C3H8ClNO4 [P21/c], at 1 GPa by SCAN+rVV10 => computed band gap E_g 6.96 eV
magnesium tetraboride (MgB4) [Pnma] by DD-r²SCANH => computed band gap E_g 0.76 eV
LaAgGe2Al [I-4m2] by HSE06 hybrid DFT => computed band gap E_g 0.00 eV
Cu2SiS3 [Imm2] by HSE12s => computed band gap E_g 1.25 eV; vs experiment: Cu2SiS3 (phase not stated): band gap 2.56 eV
CsLa2CuS4 [Cmcm] by HSE06 hybrid DFT => computed band gap E_g 1.96 eV
Mg2Y3Sc (101) [P4/mmm], 7.0 Å slab by r2SCAN meta-GGA => computed band gap E_g 0.00 eV
Fe2NiB [I-4] by r2SCAN meta-GGA => computed band gap E_g 0.00 eV
K3Mn2H2Cl5 [Immm] by HSE06 hybrid DFT => computed band gap E_g 4.37 eV
TlIr3Sb2Te6 [C2/m] by HSE06 hybrid DFT => computed band gap E_g 0.35 eV
CsBaPO4 [Pnma] by r2SCAN meta-GGA => computed band gap E_g 6.01 eV
Hf2GaC [P63/mmc] by HSE06 hybrid DFT => computed band gap E_g 0.00 eV
RbLaS2 [R-3m] by M11 => computed band gap E_g 7.93 eV; vs experiment: RbLaS2 (R-3m): band gap 3.84 eV (doped, band edge in photoluminescence excitation)
Y4Mg5Co2 [P2/m] by r2SCAN meta-GGA => computed band gap E_g 0.00 eV
AgGa(SeO3)2 [Pnma] by HSE06 hybrid DFT => computed band gap E_g 4.87 eV
Sc2MgZrRh4 [R-3m] by r2SCAN meta-GGA => computed band gap E_g 0.00 eV
AlB2-type chromium diboride [P6/mmm], -1.5% (0001) biaxial strain by DFT-LDA => computed band gap E_g 0.00 eV; vs experiment: unstrained CrB2 (P6/mmm): band gap 0 eV (a metal, no gap)
TiVCrMn (110) [P4mm], 10.2 Å slab by r2SCAN meta-GGA => computed band gap E_g 0.00 eV
Ca2LuWO6 [C2/m] by HSE06 hybrid DFT => computed band gap E_g 0.00 eV
Ba3InTi2O9 [P-3m1] by HSE06 hybrid DFT => computed band gap E_g 0.00 eV
LiNbO3-type magnesium metastannate by DD-RSH-CAM with spin-orbit coupling => computed band gap E_g 5.56 eV; vs experiment: MgSnO3 (phase not stated): optical gap 3.38 eV (film, direct allowed, spray-deposited from 1:1 Mg:Sn solution, annealed at 500 C, Tauc plot)
SnHSe2 [Pm] by HSE06 hybrid DFT => computed band gap E_g 0.43 eV
Cs3CaTc2O8 [P-3m1] by HSE06 hybrid DFT => computed band gap E_g 0.00 eV
K3CaMg5Al3P8 [P1] by r2SCAN meta-GGA => computed band gap E_g 2.01 eV
HfSe2.25S0.75 [P21/m], substitutionally disordered alloy by HSE06 hybrid DFT => computed band gap E_g 1.21 eV